The ionization potential of gallium (Ga) is 579 kJ/mol. The ionization potential of germanium (Ge) is 762 kJ/mol. For arsenic (As), the ionization potential is 944 kJ/mol. The ionization potential of the selenium (Se) atom is 941 kJ/mol. The measured ionization potential of bromine (Br) is 1140 kJ/mol. Tables give the ionization potential of krypton (Kr) as 1351 kJ/mol. The measured ionization potential of rubidium (Rb) is 403 kJ/mol. The ionization potential of strontium (Sr) is 549 kJ/mol. The ionization potential of yttrium (Y) is 600 kJ/mol. Zirconium (Zr) has an ionization potential of 640 kJ/mol.